Computed values

According to PBEsol+DMFT, the Fe-Cu-Ga compound FeCuGa₂ (P4/mmm, tetragonal) (-2.4% uniaxial strain along [001]) has a Sommerfeld constant of 23.080 mJ/(mol K²). According to PBEsol+DMFT, the Ti-Nb-Mn-Ru compound TiNbMnRu (F4̄3m, cubic) has a Sommerfeld constant of 2.952 mJ/(mol K²). At the r2SCAN meta-GGA level, the lanthanum nickel silicide LaNiSi₂ (Cmcm, orthorhombic) shows a vibrational entropy at 50 K of 7.2 J/(mol K), a vibrational entropy at 100 K of 31.2 J/(mol K), a vibrational entropy at 200 K of 78.4 J/(mol K), a vibrational entropy at 298 K of 112.8 J/(mol K), a vibrational entropy at 600 K of 179.2 J/(mol K) and a vibrational entropy at 1000 K of 229.2 J/(mol K). According to r2SCAN meta-GGA, the manganese nickel arsenide MnNi₁₅As₄ (P4/mmm, tetragonal) has an E_above_hull of 54 meV atom⁻¹, a cohesive energy of 4.36 eV atom⁻¹, a DOS(EF) of 0.78 per eV per atom, an unrenormalized Sommerfeld coefficient γ0 of 36.6 mJ/(mol K²) and a mass density of 9.10 g cm⁻³. At the PBEsol+DMFT level, the Au-Ni compound Au₄Ni₃ (I4/mmm, tetragonal) shows a Sommerfeld constant of 35.952 mJ/(mol K²). According to a learned potential, harmonic, at constant volume, without any electrons' part, on a structure that the potential relaxed and DFT didn't, Ti₃O₃N₂ (Cmcm, orthorhombic) has a constant-volume heat capacity CV at 298 K (MLIP, harmonic approximation) of 141.6 J/(mol K). At the r2SCAN meta-GGA level, Cu₆La₅O₄S₇ (Imma, orthorhombic) shows an E_above_hull of 10 meV atom⁻¹, a cohesive energy of 5.39 eV atom⁻¹, a DOS(EF) of 0.23 per eV per atom, an unrenormalized Sommerfeld coefficient γ0 of 12.1 mJ/(mol K²) and a mass density of 5.83 g cm⁻³. At the PBEsol+DMFT level, Pt4CoAl5 (P4/mmm) shows a Sommerfeld constant of 16.13 mJ/(mol K²). According to r2SCAN+rVV10, amorphous Si92H8 at 2.207 g/cm³ (remark: a learned potential made the glass) has a S_vib(300 K) of 2.37 k_B per atom and a zero-point energy per atom of 69.4 meV atom⁻¹. According to PBEsol+DMFT, the Sc-Ru-Fe-Co compound Sc₆Ru₄FeCo (P4/mmm, tetragonal) (1 + 1 superlattice) has a Sommerfeld constant of 55.72 mJ/(mol K²). According to r2SCAN meta-GGA, the lanthanum nickel silicide LaNiSi (I4₁md, tetragonal) has a vibrational entropy at 50 K of 12.0 J/(mol K), a vibrational entropy at 100 K of 37.2 J/(mol K), a vibrational entropy at 200 K of 77.4 J/(mol K), a vibrational entropy at 298 K of 104.7 J/(mol K), a vibrational entropy at 600 K of 155.1 J/(mol K) and a vibrational entropy at 1000 K of 192.9 J/(mol K). According to PBEsol+DMFT, the Ti-Ir-Cu compound TiIrCu₄ (F4̄3m, cubic) has a Sommerfeld constant of 15.624 mJ/(mol K²). At the r2SCAN meta-GGA level, the calcium zinc germanide Ca₂Zn₂Ge (C2/m, monoclinic) shows an E_above_hull of 92 meV atom⁻¹, a cohesive energy of 2.63 eV atom⁻¹, a DOS(EF) of 0.38 per eV per atom, an unrenormalized Sommerfeld coefficient γ0 of 4.50 mJ/(mol K²) and a mass density of 4.12 g cm⁻³. According to PBEsol+DMFT, the Ru-Co-Al compound Ru₃Co₂Al₅ (R3̄m, rhombohedral) has a Sommerfeld constant of 17.30 mJ/(mol K²). According to PBEsol+DMFT, the rhodium cobalt phosphide RhCoP (F4̄3m, cubic) has a Sommerfeld constant of 3.765 mJ/(mol K²). According to r2SCAN meta-GGA, Ti3Ni2Pd2P4 (Pm) has an E_above_hull of 26 meV atom⁻¹, a cohesive energy of 5.07 eV atom⁻¹, a DOS(EF) of 0.24 per eV per atom, an unrenormalized Sommerfeld coefficient γ0 of 6.2 mJ/(mol K²) and a mass density of 6.34 g cm⁻³. At the PBEsol+DMFT level, AgCuBrCl₃ (P1, triclinic) shows a Sommerfeld constant of 4.968 mJ/(mol K²). According to a learned potential, quasi-harmonic to first order, at constant pressure, without any electrons' part, on a structure that the potential relaxed and DFT didn't, the hafnium tantalum nitride Hf₄TaN₄ (I4/m, tetragonal) has a molar heat capacity Cp at room temperature using a machine-learning force field of 180.0 J/(mol K). According to r2SCAN meta-GGA, the La-Zn compound LaZn₂ (Imma, orthorhombic) has a vibrational entropy at 50 K of 20.1 J/(mol K), a vibrational entropy at 100 K of 54.3 J/(mol K), a vibrational entropy at 200 K of 100.5 J/(mol K), a vibrational entropy at 298 K of 129.3 J/(mol K), a vibrational entropy at 600 K of 180.9 J/(mol K) and a vibrational entropy at 1000 K of 219.0 J/(mol K). At the r2SCAN+rVV10 level, the actinium chloride AcCl₃ (P6₃/m, hexagonal) shows a vibrational entropy at 50 K of 18.0 J/(mol K), a vibrational entropy at 100 K of 52.8 J/(mol K), a vibrational entropy at 200 K of 108.8 J/(mol K), a vibrational entropy at 298 K of 146.0 J/(mol K), a vibrational entropy at 600 K of 214.0 J/(mol K) and a vibrational entropy at 1000 K of 264.4 J/(mol K). According to PBEsol+DMFT, the niobium chromium boride NbCrB₃ (Amm2, orthorhombic) (1 + 1 superlattice) has a Sommerfeld constant of 11.725 mJ/(mol K²). According to r2SCAN+rVV10, the yttrium chloride Y₂Cl₃ (C2/m, monoclinic) has a vibrational entropy at 50 K of 15.0 J/(mol K), a vibrational entropy at 100 K of 53.0 J/(mol K), a vibrational entropy at 200 K of 119.5 J/(mol K), a vibrational entropy at 298 K of 165.0 J/(mol K), a vibrational entropy at 600 K of 249.5 J/(mol K) and a vibrational entropy at 1000 K of 312.5 J/(mol K). At the r2SCAN+rVV10 level, the barium lead bromide Ba₄PbBr₃ (I4/mmm, tetragonal) shows an E_above_hull of 17 meV atom⁻¹, a cohesive energy of 3.76 eV atom⁻¹, a DOS(EF) of 0.33 per eV per atom, an unrenormalized Sommerfeld coefficient γ0 of 6.32 mJ/(mol K²), a mass density of 5.31 g cm⁻³ and a formation energy with SOC of -1.711 eV atom⁻¹. According to r2SCAN meta-GGA, the gallium telluride Ga₂Te₃ (Imm2, orthorhombic) has a lowest optical phonon frequency at Γ (imaginary shown as negative) of 31.48 cm⁻¹, a coefficient of linear expansion at room temperature averaged over the three principal axes of 10.28 10⁻⁶/K, a Gruneisen gamma at room temperature of 0.640, a constant-pressure heat capacity (Cp) at room temperature of 120.80 J/(mol K) and a S(298.15 K) of 212.85 J/(mol K). In the lab, Ga2Te3 (F-43m) shows a linear thermal expansion coefficient of 8.3 10⁻⁶/K (300 K). In the lab, Ga2Te3 (cubic zinc blende with disordered cation vacancies, F-43m) shows a heat capacity of 125.1 J/(mol K) (powder, 298 K, Tian-Calvet and relaxation calorimetry) and a standard entropy of 214.2 J/(mol K) (powder, 298 K, integration of measured heat capacity).